DFT results

Boltzmann equation in r²SCAN+U predicts that triclinic palladium vanadium oxide PdV₂O₆ [P1̄] (temperature: 300) has a directionally averaged κ_L at room temperature (BTE, r2SCAN+U) of 8.07 W/m-K, a smallest principal value of the r2SCAN+U lattice thermal conductivity tensor at room temperature of 5.07 W/m-K, a maximum-to-minimum directional phonon thermal conductivity ratio at room temperature from r²SCAN+U of 2.12, a mean fractional phonon linewidth ⟨Γ/ω⟩ at room temperature from r²SCAN+U of 1.9 % and a proportion of κ_lat due to intermode phonon tunnelling at room temperature (Boltzmann transport, r²SCAN+U) of 4.42 %.
r²SCAN+rVV10 gives a (101)-oriented monoclinic copper beryllium gallium selenide CuBeGaSe₃ surface [Cc] an E_surf of 0.57 J/m2.
HISS predicts that a Zn-on-Co substitution (Zn_Co) in a sheet of cobalt aluminum chloride CoAlCl₆ (1 out of 4) (remark: doubtful) has an IP of 9.07 eV.
DFT-r2SCAN predicts that CaRh4Si2 [P42/mnm] has a rhodium 4d occupation number per atom of 8.4, a DOS-weighted average of E − E_F over occupied Rh 4d states of -2.72 eV, a silicon 3p occupation number per atom of 2.8 and a DOS-weighted average of E − E_F over occupied Si 3p states of -3.73 eV.
DFT-r2SCAN predicts that tetragonal calcium ruthenium platinum germanide CaRuPtGe₂ [I4̄m2] has a V/N of 18.1 Å³ per atom.
DFT-HSE06 predicts that K4CePu3S8 [R-3m] has a theoretical band gap E_g of 2.37 eV.
r²SCAN+U predicts that triclinic lanthanum zinc molybdenum oxide La₂ZnMoO₆ [P1̄] has a ratio of bulk to shear moduli (K/G) of 3.04, a compressional wave velocity of 5.69 km/s, a transverse wave speed c_T of 2.72 km/s, a Debye sound velocity v_D of 3.06 km/s, a Debye temperature θ_D of 389 K and a glass limit of κ_lat of 1.1 W/m-K.
AM05 predicts that tetragonal intermetallic W₅Mo₃ [P4/mmm] has a theoretical band gap E_g of 0.00 eV.
DFT-r2SCAN gives Ca on ZnSe(001) an interfacial energy γ of -4.62 J/m2.
Measurements on unstrained GeS (orthorhombic layered, Pnma) find a hole mass of 1.59 m_e (along b, 77 K, ARPES). DFT (LDA) gives alpha-germanium monosulfide (+5.4% shear, axes [100] and [010]) a m_h* (harmonic average over directions) of 1.066 m_0.
PET-MAD-S 1.6 (machine-learned potential) predicts that a (112̄0)-oriented rhombohedral magnesium silver chloride MgAgCl₃ surface [R3̄] (6.5 Å thick film) has an E_surf of 0.24 J/m2.
DFT-HSE06 gives Ca on the Sn site (Ca_Sn) in orthorhombic calcium orthostannate [Pbam] a transition level ε(-/2-) measured from the VBM of 1.60 eV and a transition level ε(-/2-) measured down from the CBM of 2.93 eV.
DFT-PBEsol gives a Fe-on-Co substitution (Fe_Co) in monoclinic Cu₂CoSiO₅ [C2/m] (1 out of 4) (remark: doubtful: the moment doesn't fit the electron count, so bands are partly filled on this k-mesh) a N(E) within ~0.4 eV of E_F of 0.448 states/eV per atom, a DOS spin polarization near E_F of -37.03 %, a total magnetization of the cell of 13.75 μ_B and a largest local spin magnetic moment μ_spin of 3.603 μ_B.
DFT-r2SCAN gives orthorhombic nickel bismuth telluride NiBiTe [Pmn2₁] a lowest Γ-point phonon frequency excluding acoustic modes (imaginary reported as negative) of 69.22 cm⁻¹.
r²SCAN+rVV10 predicts that ZnIn2SnN4 [Pmn21] has a formation energy of -0.14 eV/atom.
DFT-r2SCAN gives Co2NiRh3 [Cmmm] a density of states at the Fermi energy of 0.94 per eV per atom.
DFT-r2SCAN gives trigonal potassium rhodium selenide KRhSe₂ [P3̄m1] (with the lattice vectors of KRhS₂) a lowest Γ-point phonon frequency excluding acoustic modes (imaginary reported as negative) of 135.8 cm⁻¹.
r²SCAN + spin-orbit coupling predicts that monoclinic LaCoAsO₆ [C2] has a magnetocrystalline anisotropy K of 0.28 MJ/m³, a magnetocrystalline anisotropy (MCA) of 0.19 meV per magnetic atom and a spin part of the magnetisation of 0.11 T.
r²SCAN+rVV10 gives orthorhombic VSbSe₃ [Pnma] (600 K) a phononic part of the thermal conductivity for heat flow along the crystallographic a axis of 0.78 W/m-K, a LTC along the b-axis of 2.7 W/m-K and a κ_L along c of 0.47 W/m-K.
AM05 predicts that orthorhombic intermetallic SrNiAuZn₂ [Cmcm] has a formation energy of -0.29 eV/atom.
r²SCAN+U gives triclinic Mn₅Cr(PO₄)₆ [P1] a manganese 3d occupation number per atom of 4.9, a manganese 3d band centre (filled states only, valence band top at zero) of -3.68 eV, a chromium 3d occupation number per atom of 4.0, a chromium 3d band centre (filled states only, valence band top at zero) of -2.42 eV, a phosphorus 3p occupation number per atom of 1.0 and a phosphorus 3p band centre (filled states only, valence band top at zero) of -6.04 eV.
DFT-r2SCAN predicts that monoclinic calcium rhodium germanide Ca₂RhGe₂ [C2/m] has an average imaginary part of the interband relative permittivity (800–2500 nm) of 20.
r²SCAN with HSE06 band edges gives interstitial Co in wurtzite AlN [P63mc] (in the growth that favours it most) (remark: further charges may be stable) a defect formation energy E^f for a mid-gap Fermi level of 5.07 eV.
DFT-HSE06 gives Li on Hf's site in amorphous HfO2 (remark: this method missed its lab check; a learned potential made the glass) a site-to-site standard deviation of the vertical transition level (-2 → -3) relative to the valence band maximum of 0.13 eV.
r²SCAN with HSE06 band edges predicts that an O-on-N substitution (O_N) in gamma-tin nitride (chemical potential limit: equilibrium with host decomposition phases) (remark: Its formation energy is below zero at every Fermi level, so either the crystal takes up this defect in bulk, or a competing phase that would limit it isn't listed) has a defect formation energy E^f for a mid-gap Fermi level of -0.99 eV.
r²SCAN+U+rVV10 gives monoclinic manganese tin bromide MnSnBr₄ [C2/m] an effective electron mass in the c direction of 0.40 m_0, a m_e* along b of 0.47 m_0 and an effective electron mass along a* of 11 m_0.
r²SCAN shifted to the HSE06 gap gives Sc2(TeO3)3 [Pnma] a lowest photon energy with direct absorption coefficient α_dir ≥ 1 μm⁻¹ of 4.60 eV, a theoretical absorption onset energy minus bandgap of 0.03 eV, a lowest photon energy with direct absorption coefficient α_dir ≥ 10 μm⁻¹ of 4.96 eV, a direct optical absorption coefficient α at λ = 589 nm of 0.00 per μm and a photovoltaic efficiency limit of a 0.5 μm film from direct optical transitions of 0.0 %.
DFT-r2SCAN gives orthorhombic intermetallic Pd₃Bi [Pmmn] a lowest Γ-point phonon frequency excluding acoustic modes (imaginary reported as negative) of 58.59 cm⁻¹.
r²SCAN+rVV10 predicts that monoclinic GeSiS₃ [P2₁/c] has a formation energy of -0.55 eV/atom.
DFT-r2SCAN predicts that a chemically disordered alloy of AgGaₓIn₁₋ₓO₂ (x = 0.733) [R3̄m] has an average Ga–O nearest-neighbor distance of 2.01 angstrom and an average In–O nearest-neighbor distance of 2.15 angstrom.
DFT-r2SCAN predicts that orthorhombic intermetallic VPdAu [Pmmn] has a compression modulus of 153 GPa.
DFT-r2SCAN gives hexagonal zirconium iron antimonide ZrFeSb [P6₃mc] a compression modulus of 109 GPa.